Computed values

## 2H-ZnSe
r2SCAN+rVV10 results
theoretical density: 5.34 g/cc
formation energy ΔE<sub>cp</sub> relative to the most competing phases: -490 meV atom⁻¹
atomization energy per atom: 3.02 eV per atom
measured: density = 5.266 g/cm³ (wurtzite); ZnSe (F-43m): cohesive energy = 2.58 eV per atom (heats of formation)

## rhombohedral Ca<sub>4</sub>Pd<sub>2</sub>PtAg (R-3m)
DFT (r2SCAN) results
E<sub>form</sub>: -0.7 eV per atom

## tetragonal SrAu<sub>2</sub>F<sub>8</sub> (I422), electrons as charge carriers
r2SCAN + spin-orbit coupling results
absolute Seebeck coefficient S(T = 300 K) at doping level N = 1e+18 cm⁻³: -710 uV/K
absolute Seebeck coefficient S(T = 300 K) at doping level N = 1e+19 cm⁻³: -512 uV/K
absolute Seebeck coefficient S(T = 300 K) at doping level N = 1e+20 cm⁻³: -316 uV/K
absolute Seebeck coefficient S(T = 300 K) at doping level N = 1e+21 cm⁻³: -132 uV/K

## scheelite-type SrMoO4 (I41/a)
hybrid DFT (HSE06) results
E<sub>form</sub>: -2.6 eV per atom
measured: formation enthalpy = -370 kcal/mol (298 K)

## tetragonal Nb<sub>2</sub>Rh<sub>3</sub>In (P4/mmm)
DFT (r2SCAN) results
average volume per atom: 16 Å3/atom

## Cs3Sc3ZrS8 (R-3m)
r2SCAN+rVV10 results
Cs 5p electron count per atom (filled states): 6.0
mean energy of the filled cesium 5p states measured from the valence band edge: -8.28 eV
Sc 3d electron count per atom (filled states): 1.6
Zr 4d electron count per atom (filled states): 2.5
S 3p electron count per atom (filled states): 4.9
mean energy of the filled sulfur 3p states measured from the valence band edge: -1.90 eV

## tetragonal Ru<sub>4</sub>IrRhSi<sub>2</sub> (P-4m2)
DFT (r2SCAN) results
E<sub>form</sub>: 0.0 eV per atom

## Sr2MoO4 (Immm)
DFT (r2SCAN) results
Néel temperature T<sub>N</sub>: 355 K
mean-field estimate of the ordering temperature: 782 K
energy width of the spin-wave spectrum: 338 meV
maximum magnon velocity: 89 km s⁻¹

## tetragonal MgTaPtAu (P4mm), (1+1) SL
DFT (r2SCAN) results
near-Fermi-level density of states (DOS, window half-width ≈ 0.4 eV): 0.523 states/eV per atom
Voigt–Reuss–Hill shear modulus: 64.69 GPa
VRH-averaged elastic modulus E: 170.3 GPa
ν<sub>H</sub>: 0.317
aggregate compressional wave velocity V<sub>P</sub>: 4.012 km s⁻¹
transverse acoustic velocity v<sub>T</sub> in polycrystalline form: 2.079 km s⁻¹

## monoclinic Sr<sub>2</sub>Zr<sub>3</sub>O<sub>8</sub> (C2/m), Li<sub>Sr</sub>, growth conditions most conducive to defect formation
r2SCAN with HSE06 band edges results
remark: further charges may be stable
midgap formation energy: 0.81 eV

## orthorhombic Ca<sub>2</sub>MgSb<sub>2</sub> (Cmc2<sub>1</sub>), 300 K
r2SCAN+rVV10 results
frequency at which the normalised accumulated lattice thermal conductivity reaches 50%: 35 1/cm
frequency at which the normalised accumulated lattice thermal conductivity reaches 90%: 94 1/cm

## monoclinic C<sub>7</sub>H<sub>3</sub>IN<sub>4</sub> (P2<sub>1</sub>), under 1.5 GPa pressure
HSE06+BSE results
binding energy E<sub>b</sub> of the lowest-energy direct exciton: 0.823 eV
energy of the lowest optically active exciton: 2.621 eV
refractive index at 589 nm including excitonic effects: 2.264

## BaLaAl4 (F-43m)
DFT (r2SCAN) results
Ba 5p electron count per atom (filled states): 5.8
centroid of the occupied Ba 5p PDOS (E<sub>F</sub> = 0): -13.54 eV
La 5d electron count per atom (filled states): 2.5
centroid of the occupied La 5d PDOS (E<sub>F</sub> = 0): -2.05 eV
La 4f electron count per atom (filled states): 0.2
centroid of the occupied La 4f PDOS (E<sub>F</sub> = 0): -1.27 eV

## tetragonal NaAg<sub>2</sub>PS<sub>4</sub> (I-42m)
DFT (r2SCAN) results
average volume per atom: 22 Å3/atom

## orthorhombic MnVF<sub>4</sub> (Cmmm)
r2SCAN+U shifted to the HSE06 gap results
refractive index n<sub>a</sub> at 589 nm: 1.54
n<sub>b</sub>(589 nm): 1.53
refractive index along the c axis at 589 nm: 1.55

## KCNS (Pbcm), +2% uniaxial strain along [100]
DFT-PBEsol results
effective mass of electrons: 0.84 m₀

## cubic MnCoTe (F-43m), -3% uniaxial strain parallel to [111]
DFT (r2SCAN) results
average volume per atom: 16 Å3/atom

## Ca4GeP4 (P42/nmc), Al on Ge's site, in the growth that favours it most
r2SCAN with HSE06 band edges results
remark: further charges may be stable
midgap formation energy: 0.58 eV

## monoclinic ordered Cd<sub>0.2</sub>Hg<sub>0.6</sub>Zn<sub>0.2</sub>Te (C2), Al<sub>Hg</sub> (site 2 of 3), substituted fraction x = 1/9
optPBE-vdW results
calculated HOMO-LUMO energy gap ΔE<sub>HL</sub>: 0.000 eV

## AgBiGe2O6 (C2/c)
DFT (r2SCAN) results
E_above_hull: 61 meV atom⁻¹
atomization energy per atom: 4.40 eV per atom
theoretical density: 6.44 g/cc
formation energy E<sub>f</sub> calculated with spin–orbit coupling (SOC): -1.352 eV per atom

## rhombohedral Sr<sub>2</sub>AuP (R3m)
r2SCAN+rVV10 results
ab-plane hole mass: 4.0 m₀
hole effective mass along the c axis: 12 m₀

## hexagonal BaPd<sub>2</sub> (P6/mmm)
DFT (r2SCAN) results
lowest q = 0 optical phonon frequency ν<sub>opt</sub> (minus sign if imaginary): 69.49 1/cm

## triclinic C<sub>12</sub>H<sub>24</sub>Ca<sub>2</sub>N<sub>6</sub>NiO<sub>24</sub> (P-1)
r2SCAN+U+rVV10 results
unsigned quadrupole coupling constant (QCC) of Ni: 13.7 MHz
max. NQR freq. (Ni): 6.93 MHz

## orthorhombic Rb<sub>2</sub>TeSe<sub>2</sub> (Cmc2<sub>1</sub>)
hybrid DFT (HSE06) results
calculated smallest direct gap: 1.54 eV
calculated E<sub>g</sub>^SOC: 1.42 eV
calculated E<sub>g</sub>^dir (with SOC): 1.49 eV

## monoclinic CsAgHgTe<sub>2</sub> (C2/m)
r2SCAN+rVV10 results
Cs 5p electron count per atom (filled states): 6.0
mean energy of the filled cesium 5p states measured from the valence band edge: -9.15 eV
Ag 4d electron count per atom (filled states): 9.9
mean energy of the filled silver 4d states measured from the valence band edge: -4.16 eV
Hg 5d electron count per atom (filled states): 10
mean energy of the filled mercury 5d states measured from the valence band edge: -7.30 eV

## Zr2PdSi2 (P4/mbm)
SevenNet-l3i5 (machine-learned potential) results
remark: without LO-TO splitting
highest-frequency Γ mode without LO–TO splitting: 434 1/cm

## tetragonal ZrSnO<sub>4</sub> (I-4m2), valence-band holes
r2SCAN + spin-orbit coupling results
absolute Seebeck coefficient S(T = 600 K) at doping level N = 1e+18 cm⁻³: 855 uV/K
absolute Seebeck coefficient S(T = 600 K) at doping level N = 1e+19 cm⁻³: 656 uV/K
absolute Seebeck coefficient S(T = 600 K) at doping level N = 1e+20 cm⁻³: 459 uV/K
absolute Seebeck coefficient S(T = 600 K) at doping level N = 1e+21 cm⁻³: 272 uV/K

## NiAg8In5 (Amm2), at 10 GPa
DFT-PBEsol results
average volume per atom: 17 Å3/atom

## cubic NiCuBe<sub>2</sub>(111) surface (Fm-3m), spin-restricted
DFT (r2SCAN) results
electron work function: 4.5 eV

## orthorhombic Ca<sub>3</sub>Mg<sub>4</sub>Au<sub>4</sub> (Immm)
DFT (r2SCAN) results
resistivity–mean free path product along the worst axis: 25.1 ×10⁻¹⁶ Ω m²

## cubic Ni<sub>2</sub>TiSn (Fm-3m)
DFT (r2SCAN) results
E<sub>form</sub>: -0.4 eV per atom
measured: formation enthalpy = -187 kJ/mol (298 K, direct reaction calorimetry)

## bixbyite In<sub>2</sub>O<sub>3</sub> (Ia-3), (001) plane strained biaxially by +2.4%, remaining dimensions unchanged
r2SCAN+D4 results
orientationally averaged electronic relative permittivity ε<sub>r</sub>,∞: 4.502
n<sub>avg</sub> (long-wavelength limit, mean over directions): 2.122
measured: unstrained In2O3 (Ia-3): electronic permittivity = 4.08 (single crystal), refractive index = 1.95 (at 1250 nm)